Computed values

r²SCAN predicts that PbFCl (P4/nmm) (fixed BaFCl cell) has a calculated lowest direct bandgap of 3.599 eV. In the lab, unstrained PbFCl (P4/nmm) shows a band gap of 5.2 eV (single crystal, reflection spectroscopy). GGA-PBEsol gives TaNb2C3 (P-3m1) a lowest ω_opt(Γ) (< 0 if imaginary) of 124.7 1/cm, a basal-plane ρe-ph at 300 K of 19.06 micro-ohm cm, a phonon-limited electrical resistivity ρc at 300 K of 19.23 micro-ohm cm, an electron-phonon coupling constant λ of 0.766 and an electronic MFP λe (T = 300 K) of 4.237 nm. PBEsol with the coupling to phonons gives Zr2AsP (R-3m) a Sommerfeld coefficient of 5.85 mJ/(mol K²). GGA-PBE predicts that Rb4ClF3 (Pm-3m) has an enthalpy of formation of -2.41 eV/atom. HSE predicts that SrSi4As2 (Cmmm) has a calculated energy gap of 0.00 eV. r²SCAN gives MgIr4Al3 (I4/mmm) a ρph(300 K) along the best-conducting direction (r2SCAN) of 1.57 micro-ohm cm. diffusion Monte Carlo on cohesion (with LDA's fixed nodes) gives BaAl2S4 (Cccm) a DMC cohesive energy of 4.75 eV/atom. r²SCAN gives OsO2 (osmium(IV) oxide) (P4_2/mnm) (remark: doubtful) an average volume per atom of 10.7 Å³/atom. Experiment gives OsO2 (P42/mnm) a volume of 10.75 Å³/atom (diffraction). GGA-PBEsol gives CaCu2 (Imma) a mass per unit volume of 5.22 g/cm3 and a density of states at the Fermi energy of 0.38 per eV per atom. r²SCAN predicts that Ti3W2NiSi3 (Amm2) has a total magnetic moment per atom of 0.00 μB/atom. r²SCAN+D4 predicts that CNCl (chlorocyanogen) (Pmmn) has a mass per unit volume of 1.72 g/cm3 and an energy relative to the most stable decomposition products of 455 meV per atom. PET-MAD-S 1.6+D3(BJ) (machine-learned potential) gives a sheet of Cd2SbPS6 (Cm) (2 layers) a cleavage energy of 0.31 J m⁻². HSEsol predicts that CuAl2PN4 (P-42m) has a total magnetic moment per atom of 0.00 μB/atom. r²SCAN predicts that Zr2NiP2 (P63/mmc) has a flat-surface absorptance averaged over the solar spectrum of 46 %, a quasi-static Q_LSPR (−ε1/ε2) at 633 nm of 0.00, a reflectance at 633 nm of 52 %, a ΔR between polarizations at 633 nm of 11 points and a plasma frequency anisotropy ωp,mid/ωp,max along the principal axes of 1. PET-OMAD-S (machine-learned potential) predicts that Pb (elemental lead) (Fm-3m) has an average volume per atom of 30.1 Å³/atom. Measurements on it find a volume of 30.33 Å³/atom (diffraction). GGA-PBEsol gives Ta2ZrC3 (I4/mmm) a bulk modulus B of 306 GPa. r²SCAN, of the electrons alone, at long wavelengths gives Li4(BH4)Cl3 (P31c) an index of refraction of 1.567 and a birefringence Δn of 0.005. r²SCAN+U (U by linear response) gives perovskite rubidium copper trifluoride (I4/mcm) (element: Cu) a r2SCAN+U band gap (own U, no V) of 4.86 eV. GGA-PBEsol gives AlN (aluminium nitride) (+1% isotropic strain within the (0001) plane) a directionally averaged hole effective mass (harmonic mean) of 0.646 m_0, a modulus of rigidity (Hill average) of 118.7 GPa, a polycrystalline Young's modulus (Hill) of 294.5 GPa, a second-order elastic constant C11 of 363.1 GPa and a second-order elastic constant C12 of 121.8 GPa. When unstrained AlN (P63mc) is measured, the shear modulus is 135 GPa (isotropic average of measured elastic constants). When unstrained AlN (hexagonal, P63mc) is measured, the Young's modulus is 310 GPa. When unstrained AlN (wurtzite, P63mc) is measured, the C11 is 410 GPa (300 K) and the C12 is 149 GPa (298 K). DFT-LDA predicts that antiperovskite Ti3InC (Pm-3m) has a mean density of states in a window of roughly ±0.2 eV centred on EF of 0.670 states/eV per atom, a modulus of rigidity (Hill average) of 102.3 GPa, a polycrystalline Young's modulus (Hill) of 256.0 GPa, a second-order elastic constant C11 of 340.7 GPa, a second-order elastic constant C12 of 87.35 GPa and a second-order elastic constant C44 of 88.62 GPa. r²SCAN gives YRhSi3 (I4mm) a bulk resistivity at room temperature of 27.1 micro-ohm cm. r²SCAN gives RbPt2B2 (C2/m) a total magnetic moment per atom of 0.00 μB/atom. r²SCAN gives La2Th (Immm) a calculated energy gap of 0.00 eV. r²SCAN predicts that SrOs2Al2B (P4/mmm) has a mass per unit volume of 8.63 g/cm3, an energy relative to the most stable decomposition products of 28 meV per atom, a cohesive energy of 5.65 eV/atom and a density of states at the Fermi energy of 0.41 per eV per atom.